Computed values

Task: estimate the PET-OMAD-S (machine-learned potential) result for hexagonal TaB2.
Answer: elastic stiffness constant C44 222.2 GPa, Voigt-Reuss-Hill Poisson ratio ν_VRH 0.223, longitudinal sound velocity vl (polycrystalline) 6.414 km/s, isotropic aggregate VS 3.829 km/s and θD from the mean sound velocity 605.8 K
As measured, it has a Debye temperature of 452 K (calorimetric, low-temperature heat capacity).

Task: estimate the DFT-PBEsol result for AgCu2Sn (space group P-6m2).
Answer: elastic stiffness constant C44 25.44 GPa, intraband plasma frequency ωp (isotropic average) 8.137 eV, unscreened plasma energy in the basal plane 8.274 eV, unscreened plasma frequency along c 7.856 eV, orientationally averaged ρλ figure of merit 7.894 10⁻¹⁶ Ω m² and (ρλ)_ab 7.830 10⁻¹⁶ Ω m²

Q: What does MACE-MPA-0 (machine-learned potential) give for Nb2TiCN2 (space group P-3m1)?
A: The elastic stiffness constant C44 is 172.3 GPa.

Task: estimate the PET-OMAD-S (machine-learned potential) result for InPdAu2 (space group P3m1).
Answer: elastic stiffness constant C44 48.44 GPa, Voigt-Reuss-Hill Poisson ratio ν_VRH 0.407, longitudinal sound velocity vl (polycrystalline) 3.299 km/s, isotropic aggregate VS 1.303 km/s and θD from the mean sound velocity 169.2 K

Q: What does PET-OMAD-S (machine-learned potential) give for Ga3N2As (space group I-4m2)?
A: The elastic stiffness constant C44 is 77.70 GPa, the Voigt-Reuss-Hill Poisson ratio ν_VRH is 0.316, the hardness (Vickers, empirical estimate) is 7.812 GPa, the longitudinal sound velocity vl (polycrystalline) is 5.686 km/s, the isotropic aggregate VS is 2.951 km/s and the θD from the mean sound velocity is 402.9 K.

Task: estimate the PET-OMAD-S (machine-learned potential) result for 2H-InCuO2 (space group P6_3/mmc).
Answer: elastic stiffness constant C44 11.70 GPa, Voigt-Reuss-Hill Poisson ratio ν_VRH 0.389, longitudinal sound velocity vl (polycrystalline) 5.220 km/s, isotropic aggregate VS 2.222 km/s and θD from the mean sound velocity 312.8 K

Q: What does PET-OMAD-S (machine-learned potential) give for Al2Zr4CN (space group P-3m1)?
A: The elastic stiffness constant C44 is 89.71 GPa.

Q: What does DFT (LDA) give for MgZnSn (space group F-43m)?
A: The elastic stiffness constant C44 is 30.78 GPa, the Voigt-Reuss-Hill Poisson ratio ν_VRH is 0.303, the longitudinal sound velocity vl (polycrystalline) is 4.174 km/s, the isotropic aggregate VS is 2.220 km/s and the θD from the mean sound velocity is 269.6 K.

Task: estimate the DFT-PBE result for rock-salt ScSe (space group Fm-3m).
Answer: elastic stiffness constant C44 22.61 GPa, Voigt-Reuss-Hill Poisson ratio ν_VRH 0.291, longitudinal sound velocity vl (polycrystalline) 5.201 km/s, isotropic aggregate VS 2.823 km/s and θD from the mean sound velocity 342.8 K

Task: estimate the PET-OMat-S (machine-learned potential) result for ordered YSc0.5Al0.5N2 (space group R-3m).
Answer: elastic stiffness constant C44 105.5 GPa, Voigt-Reuss-Hill Poisson ratio ν_VRH 0.262, longitudinal sound velocity vl (polycrystalline) 7.668 km/s, isotropic aggregate VS 4.356 km/s and θD from the mean sound velocity 623.9 K

Task: estimate the PET-OMat-S (machine-learned potential) result for ordered Hf0.5Ti0.5Ge (space group P4/mmm).
Answer: elastic stiffness constant C44 12.74 GPa and Voigt-Reuss-Hill Poisson ratio ν_VRH 0.357

Q: What does PET-OMat-S (machine-learned potential) give for AlRhWNb (space group P4mm)?
A: The elastic stiffness constant C44 is 3.07 GPa and the Voigt-Reuss-Hill Poisson ratio ν_VRH is 0.459.

Task: estimate the GFN1-xTB (tight binding) result for ordered AlAs0.75Sb0.25 (space group I-42m).
Answer: elastic stiffness constant C44 32.70 GPa, Voigt-Reuss-Hill Poisson ratio ν_VRH 0.340, hardness (Vickers, empirical estimate) 3.713 GPa, longitudinal sound velocity vl (polycrystalline) 4.924 km/s, isotropic aggregate VS 2.425 km/s and θD from the mean sound velocity 286.9 K

Q: What does PET-OMAD-S (machine-learned potential) give for KNaTe (space group P4/nmm)?
A: The elastic stiffness constant C44 is 9.55 GPa, the Voigt-Reuss-Hill Poisson ratio ν_VRH is 0.266, the longitudinal sound velocity vl (polycrystalline) is 3.048 km/s, the isotropic aggregate VS is 1.720 km/s and the θD from the mean sound velocity is 175.6 K.

Task: estimate the DFT-PBE result for CsCl-type CuY.
Answer: elastic stiffness constant C44 36.49 GPa, intraband plasma frequency ωp (isotropic average) 5.063 eV, orientationally averaged ρλ figure of merit 11.56 10⁻¹⁶ Ω m², Voigt-Reuss-Hill Poisson ratio ν_VRH 0.284, longitudinal sound velocity vl (polycrystalline) 4.409 km/s and isotropic aggregate VS 2.420 km/s
When CuY (Pm-3m) is measured, the C44 is 31.9 GPa and the Poisson's ratio is 0.3 (from measured elastic constants).

Task: estimate the DFT-r2SCAN result for CdIn2 (space group Fm-3m).
Answer: elastic stiffness constant C44 7.01 GPa, intraband plasma frequency ωp (isotropic average) 7.984 eV, orientationally averaged ρλ figure of merit 10.23 10⁻¹⁶ Ω m², Voigt-Reuss-Hill Poisson ratio ν_VRH 0.429, longitudinal sound velocity vl (polycrystalline) 2.657 km/s and isotropic aggregate VS 0.939 km/s

Q: What does PET-OMAD-S (machine-learned potential) give for tetragonal InLiO2?
A: The elastic stiffness constant C44 is 74.20 GPa, the Voigt-Reuss-Hill Poisson ratio ν_VRH is 0.260, the longitudinal sound velocity vl (polycrystalline) is 5.873 km/s, the isotropic aggregate VS is 3.343 km/s and the θD from the mean sound velocity is 498.3 K.

Task: estimate the DFT-r2SCAN result for B2 MgSc (space group Pm-3m).
Answer: elastic stiffness constant C44 60.00 GPa, intraband plasma frequency ωp (isotropic average) 4.512 eV, orientationally averaged ρλ figure of merit 10.07 10⁻¹⁶ Ω m² and Voigt-Reuss-Hill Poisson ratio ν_VRH 0.237

Q: What does PET-OMAD-S (machine-learned potential) give for ZnHgCdTe3 (space group P3m1)?
A: The elastic stiffness constant C44 is 13.31 GPa, the Voigt-Reuss-Hill Poisson ratio ν_VRH is 0.342, the longitudinal sound velocity vl (polycrystalline) is 3.107 km/s, the isotropic aggregate VS is 1.524 km/s and the θD from the mean sound velocity is 160.1 K.

Task: estimate the SevenNet-l3i5 (machine-learned potential) result for Re2W3 (space group R-3m).
Answer: elastic stiffness constant C44 80.76 GPa, Voigt-Reuss-Hill Poisson ratio ν_VRH 0.379, longitudinal sound velocity vl (polycrystalline) 4.843 km/s, isotropic aggregate VS 2.139 km/s and θD from the mean sound velocity 287.1 K

Q: What does MACE-MPA-0 (machine-learned potential) give for MoVCSi (space group P3m1)?
A: The elastic stiffness constant C44 is 75.14 GPa, the Voigt-Reuss-Hill Poisson ratio ν_VRH is 0.316, the longitudinal sound velocity vl (polycrystalline) is 6.500 km/s, the isotropic aggregate VS is 3.374 km/s and the θD from the mean sound velocity is 491.6 K.

Q: What does PET-OMat-S (machine-learned potential) give for Zn2BeS2Se (space group P3m1)?
A: The elastic stiffness constant C44 is 30.08 GPa, the Voigt-Reuss-Hill Poisson ratio ν_VRH is 0.284, the longitudinal sound velocity vl (polycrystalline) is 5.334 km/s, the isotropic aggregate VS is 2.931 km/s and the θD from the mean sound velocity is 362.3 K.

Q: What does DFT-PBEsol give for Cu3Au-type Rh3Hf?
A: The elastic stiffness constant C44 is 170.8 GPa, the Voigt-Reuss-Hill Poisson ratio ν_VRH is 0.283, the longitudinal sound velocity vl (polycrystalline) is 5.509 km/s, the isotropic aggregate VS is 3.031 km/s and the θD from the mean sound velocity is 410.6 K.
Experiment gives Rh3Hf (Pm-3m) a Debye temperature of 400 K (calorimetric, annealed 3 h at 1700 C).

Task: estimate the PET-OMAD-S (machine-learned potential) result for Ti2CuRu (space group P4/mmm).
Answer: elastic stiffness constant C44 72.13 GPa, Voigt-Reuss-Hill Poisson ratio ν_VRH 0.321, longitudinal sound velocity vl (polycrystalline) 5.679 km/s, isotropic aggregate VS 2.917 km/s and θD from the mean sound velocity 402.8 K

Q: What does MACE-MPA-0 (machine-learned potential) give for WTiN (space group P3m1)?
A: The elastic stiffness constant C44 is 16.21 GPa, the Voigt-Reuss-Hill Poisson ratio ν_VRH is 0.400, the longitudinal sound velocity vl (polycrystalline) is 4.683 km/s, the isotropic aggregate VS is 1.913 km/s and the θD from the mean sound velocity is 281.6 K.

Q: What does DFT-r2SCAN give for Ag (space group Fm-3m)?
A: The elastic stiffness constant C44 is 45.06 GPa, the intraband plasma frequency ωp (isotropic average) is 9.338 eV, the orientationally averaged ρλ figure of merit is 8.497 10⁻¹⁶ Ω m², the Voigt-Reuss-Hill Poisson ratio ν_VRH is 0.370, the longitudinal sound velocity vl (polycrystalline) is 3.715 km/s and the isotropic aggregate VS is 1.685 km/s.
When it is measured, the C44 is 46.1 GPa, the plasma energy is 9 eV, the Poisson's ratio is 0.37 (fcc), the longitudinal speed of sound is 3.65 km/s (isotropic) and the transverse speed of sound is 1.59 km/s (polycrystal, 293 K).

Task: estimate the DFT-PBEsol result for B2 AgMg.
Answer: elastic stiffness constant C44 55.89 GPa, Voigt-Reuss-Hill Poisson ratio ν_VRH 0.309, longitudinal sound velocity vl (polycrystalline) 4.314 km/s, isotropic aggregate VS 2.269 km/s and θD from the mean sound velocity 289.9 K
Experimentally, AgMg (Pm-3m) has a C44 of 51.7 GPa (beta', single crystal, 77 K).

Task: estimate the PET-OMAD-S (machine-learned potential) result for KNbS2 (space group P63/mmc).
Answer: elastic stiffness constant C44 43.95 GPa, Voigt-Reuss-Hill Poisson ratio ν_VRH 0.272, longitudinal sound velocity vl (polycrystalline) 5.550 km/s, isotropic aggregate VS 3.108 km/s and θD from the mean sound velocity 382.5 K

Task: estimate the DFT-PBEsol result for O3-NaCoO2 (space group R-3m).
Answer: elastic stiffness constant C44 76.93 GPa, Voigt-Reuss-Hill Poisson ratio ν_VRH 0.246, longitudinal sound velocity vl (polycrystalline) 7.401 km/s, isotropic aggregate VS 4.296 km/s and θD from the mean sound velocity 675.0 K

Q: What does DFT-PBEsol give for stannite ZnCu2GeSe4?
A: The elastic stiffness constant C44 is 40.20 GPa, the Voigt-Reuss-Hill Poisson ratio ν_VRH is 0.320, the longitudinal sound velocity vl (polycrystalline) is 4.375 km/s, the isotropic aggregate VS is 2.251 km/s and the θD from the mean sound velocity is 270.0 K.
In the lab, it shows a Debye temperature of 260 K (polycrystal, from elastic constants, from ultrasonic pulse-echo speeds of sound).

Task: estimate the PET-OMAD-S (machine-learned potential) result for GaIn2P3 (space group I-4m2).
Answer: elastic stiffness constant C44 44.74 GPa, Voigt-Reuss-Hill Poisson ratio ν_VRH 0.287, hardness (Vickers, empirical estimate) 5.165 GPa, longitudinal sound velocity vl (polycrystalline) 4.988 km/s, isotropic aggregate VS 2.725 km/s and θD from the mean sound velocity 315.6 K

Task: estimate the DFT-PBEsol result for pretulite (ScPO4).
Answer: elastic stiffness constant C44 99.00 GPa, maximum phonon frequency at Γ (simulation cell) 1055 1/cm, Voigt-Reuss-Hill Poisson ratio ν_VRH 0.282, longitudinal sound velocity vl (polycrystalline) 8.698 km/s, isotropic aggregate VS 4.790 km/s and θD from the mean sound velocity 726.8 K